PBEsol+DMFT at 600 K with a fixed double counting run on TaVNi (Amm2) finished: percentage of magnetic-ion-derived states at the poorer edge of the DMFT gap E_g, reported as 0 if E_g is zero or set by a wide band = 0.00 %, electronic heat capacity coefficient by DMFT = 7.44 mJ/(mol K²)
r²SCAN run on BaIrZnIn (R3m) finished: energy above the convex hull = 112 meV per atom, cohesive energy = 3.62 eV per atom, total density of states (TDOS) at E_F = 0.69 per eV per atom, Sommerfeld parameter γ from the bare DOS at E_F = 6.52 mJ/(mol K²), calculated density = 8.09 g/cc, formation enthalpy with spin-orbit coupling = -0.350 eV per atom
r²SCAN run on Ag3MnCr2Se6 (C2/m) finished: energy above the convex hull = 45 meV per atom, cohesive energy = 3.37 eV per atom, total density of states (TDOS) at E_F = 0.26 per eV per atom, Sommerfeld parameter γ from the bare DOS at E_F = 7.3 mJ/(mol K²), calculated density = 6.63 g/cc
PBEsol+DMFT run on Cs2NiRhS4 (P2/c) finished: coefficient of the T-linear term in the electronic heat capacity = 34.952 mJ/(mol K²)
PBEsol+DMFT run on NbGa2O4 (Imma) finished: coefficient of the T-linear term in the electronic heat capacity = 47.964 mJ/(mol K²)
r²SCAN run on SrMg5N2Sb2 (I4/mmm) finished: average linear CTE at room temperature = 14.85 ppm/K, macroscopic Grüneisen parameter at room temperature = 1.714, heat capacity at constant pressure (300 K) = 226.8 J/(mol K), standard entropy at 298.15 K = 279.5 J/(mol K)
r²SCAN run on Sr3MgIn12 (P4/mmm) finished: energy above the convex hull = 82 meV per atom, cohesive energy = 2.56 eV per atom, total density of states (TDOS) at E_F = 0.39 per eV per atom, Sommerfeld parameter γ from the bare DOS at E_F = 14.9 mJ/(mol K²), calculated density = 6.27 g/cc
r2SCAN+rVV10 run on AgMn2SnSe4 (I-42m) finished: energy above the convex hull = 104 meV per atom, cohesive energy = 3.59 eV per atom, total density of states (TDOS) at E_F = 0.03 per eV per atom, Sommerfeld parameter γ from the bare DOS at E_F = 0.56 mJ/(mol K²), calculated density = 5.04 g/cc, formation enthalpy with spin-orbit coupling = -0.536 eV per atom
r²SCAN run on Y5Ga2Ge2 (Cmce) finished: energy above the convex hull = 44 meV per atom, cohesive energy = 4.61 eV per atom, total density of states (TDOS) at E_F = 0.63 per eV per atom, Sommerfeld parameter γ from the bare DOS at E_F = 13.41 mJ/(mol K²), calculated density = 5.44 g/cc
r2SCAN+rVV10 run on YFe (R-3m) finished: energy above the convex hull = 170 meV per atom, cohesive energy = 4.47 eV per atom, total density of states (TDOS) at E_F = 0.86 per eV per atom, Sommerfeld parameter γ from the bare DOS at E_F = 4.06 mJ/(mol K²), calculated density = 5.22 g/cc
r²SCAN run on Fe3Co5 (Imm2) finished: energy above the convex hull = 36 meV per atom, cohesive energy = 4.83 eV per atom, total density of states (TDOS) at E_F = 0.63 per eV per atom, Sommerfeld parameter γ from the bare DOS at E_F = 12.00 mJ/(mol K²), calculated density = 8.50 g/cc
r2SCAN+rVV10 run on KZnTiSe3 (P2_1/m) finished: energy above the convex hull = 24 meV per atom, cohesive energy = 3.82 eV per atom, total density of states (TDOS) at E_F = 0.17 per eV per atom, Sommerfeld parameter γ from the bare DOS at E_F = 2.34 mJ/(mol K²), calculated density = 4.39 g/cc
PBEsol+DMFT at 600 K with a fixed double counting run on Sr3Ni8B8 (C2/m), double counting: fixed, bands: pbesol, kelvin: 600 finished: percentage of magnetic-ion-derived states at the poorer edge of the DMFT gap E_g, reported as 0 if E_g is zero or set by a wide band = 0.00 %, electronic heat capacity coefficient by DMFT = 15 mJ/(mol K²)
r²SCAN run on Hf4Cu2AsP (Pm) finished: energy above the convex hull = 4 meV per atom, cohesive energy = 5.72 eV per atom, total density of states (TDOS) at E_F = 0.51 per eV per atom, Sommerfeld parameter γ from the bare DOS at E_F = 9.60 mJ/(mol K²), calculated density = 11.64 g/cc, formation enthalpy with spin-orbit coupling = -0.780 eV per atom
r2SCAN, harmonic, at constant volume run on Sc2PdCu2 (I4/mmm) finished: constant-volume heat capacity at 298 K (r2SCAN, harmonic approximation) = 118.5 J/(mol K)
r²SCAN run on silver sulphide (Ag2S) (P2_12_12_1) finished: lowest ω_opt(Γ) (< 0 if imaginary) = 19.07 cm-1, average linear CTE at room temperature = 26.77 ppm/K, macroscopic Grüneisen parameter at room temperature = 2.971, heat capacity at constant pressure (300 K) = 77.52 J/(mol K), standard entropy at 298.15 K = 135.69 J/(mol K) [measured: Ag2S (monoclinic acanthite (alpha), P21/c): linear thermal expansion coefficient = 18.6 10⁻⁶/K (powder, 300 K, high-temperature XRD); Ag2S (α, orthorhombic, P21/c): heat capacity = 76.51 J/(mol K) (298 K); Ag2S (β): standard entropy = 150.6 J/(mol K) (298.15 K)]